Simulation summary

Compound & observed & Method & Computed energy band gap [eV] \\
\hline
alpha-lithium oxide & band gap 8.0 eV & DFT (LDA) & 4.98 \\